When F7H8N2Pa [P21/c] is calculated with r2SCAN+rVV10, the elastic constant (C11) is 96.7 GPa, the elastic constant (C12) is 20.4 GPa, the elastic constant (C13) is 26.5 GPa, the elastic constant (C22) is 66.3 GPa, the elastic constant (C23) is 32.3 GPa and the elastic constant (C33) is 51.9 GPa.

When GaLaPd2 [R-3m] is calculated with HSE06, the elastic constant C13 is 61.24 GPa, the elastic constant C33 is 113.9 GPa, the elastic constant C44 is 23.77 GPa, the Poisson's ratio (Hill average) is 0.346, the longitudinal speed of sound in a polycrystal is 3.912 km/s and the transverse speed of sound in a polycrystal is 1.899 km/s.

We ran r²SCAN on Pt2RhSn [P4/mmm] and found that its permittivity at 633 nm (ε1) is -3.3 and its permittivity at 633 nm (ε2) is 38.

When C8H14N2O7S2 [P2/c] is calculated with r2SCAN+rVV10, the nearest neighbours (H–O) is 0.98 Å, the nearest neighbours (C–H) is 1.09 Å, the nearest neighbours (C–O) is 1.22 Å, the nearest neighbours (C–N) is 1.28 Å and the nearest neighbours (C–S) is 1.76 Å.

When a fluorine-on-selenium substitution in In2Se6Zn3 [R3] (9b position, fractional coordinates 0.04, 0.37, 0.46, optimal growth conditions for forming the defect) is calculated with r2SCAN+rVV10 with HSE06 band edges, the formation energy with Fermi level in mid gap is 1.02 eV.

When MgMoO4 (C2/m) is measured, the optical gap is 4.97 eV (the energy at which the edge's Urbach tails converge, from 100 to 500 K, by optical absorption, on a single crystal). When wolframite-type MgMoO4 [P2/c] is calculated with LDA, the calculated band gap is 2.58 eV.

When Rh6ScSn4 [P-6m2] is calculated with r²SCAN, the field gradient Vzz (Sc) is -1.71 ×10²¹ V/m², the field gradient's asymmetry (Sc) is 0.00, the quadrupole coupling size (Sc) is 9.12 MHz and the highest NQR line (Sc) is 1.95 MHz.

We ran HSE06 on the Gd3La5O12(001) surface [P1] (outermost layer La3GdO6, subsurface LaO2 and La2O, from the bulk band edges) and found that its surface ionization energy is 5.25 eV.

When Cd3PbSe4 [Pm-3m] is calculated with PET-MAD-S 1.6 (machine-learned potential) (remark: without LO-TO splitting), the highest zone-center phonon is 137 cm⁻¹.

When AgScTe2 [P-421m] is calculated with r2SCAN+D3(BJ)-ATM, the volume is 26.4 Å³ per atom.

We ran r2SCAN+rVV10 on Cs2Se2TeTi [Cmcm] and found that its electrons per atom (filled shells, Cs 5p) is 6.0, its band centre from the valence band top (filled shells, Cs 5p) is -8.29 eV, its electrons per atom (filled shells, Ti 3d) is 2.7, its band centre from the valence band top (filled shells, Ti 3d) is -1.95 eV, its electrons per atom (filled shells, Te 5s) is 1.8 and its band centre from the valence band top (filled shells, Te 5s) is -9.81 eV.

We ran r2SCAN with spin–orbit coupling on In6S7 [P21/m] (remark: The undoped crystal's own electrons and holes change the coefficient by 10 μV/K or more up to 10¹⁸ per cm³ at 600 K and up to 10¹⁹ at 900 K, and the second set's often at heavier doping and lower temperature too. Those values, of which some even have their sign reversed, hang on the gap, and on giving electrons and holes the same relaxation time. r2SCAN usually makes a gap too narrow. HSE06 gives these bands a gap of 0.81 eV) and found that its undoped Seebeck coefficient with scattering by density of states (300 K) is -110 μV/K and its undoped Seebeck coefficient with scattering by density of states (900 K) is 18 μV/K.